According to lab measurements, TlY (CsCl type, Pm-3m, Z = 1, 298 K) has a cell volume V of 52.78 Å³.
According to lab measurements, PrO2 (CaF2 type, Fm-3m, 12 atoms per cell) has a cell volume V of 156.9 Å³.
In the laboratory, EuPd3S4 (cubic NaPt3O4 type, Pm-3n, 16 atoms per cell, 300 K, powder XRD) shows a cell volume V of 297.9 Å³.
According to lab measurements, LiTaGeO5 (C2/c, Z = 4, diffraction) has a cell volume V of 403 Å³.
In the laboratory, Te (hexagonal (trigonal symmetry), P3121, 3 atoms per cell) shows a cell volume V of 101.4 Å³.
In the laboratory, Mn2VHO5 (Pnma, 72 atoms per cell, 293 K, diffraction) shows a cell volume V of 836.6 Å³.
In the laboratory, H11C4NO10 (P-1, Z = 2, 298 K, diffraction) shows a cell volume V of 468.8 Å³.
According to lab measurements, LaTe (NaCl type, Fm-3m, 8 atoms per cell) has a cell volume V of 263.3 Å³.
According to lab measurements, MoC (η, hexagonal, P63/mmc, 12 atoms per cell, phase in sintered diamond-Mo composite, X-ray diffraction) has a cell volume V of 113.2 Å³.
According to lab measurements, Ni(TePd)2 (Ibam, 20 atoms per cell, powder X-ray diffraction) has a cell volume V of 366.7 Å³.
In the laboratory, CePtMg (P-62m, 9 atoms per cell) shows a cell volume V of 204.3 Å³.
In the laboratory, BaSrFe4O8 (P-31m, Z = 1, diffraction) shows a cell volume V of 207.6 Å³.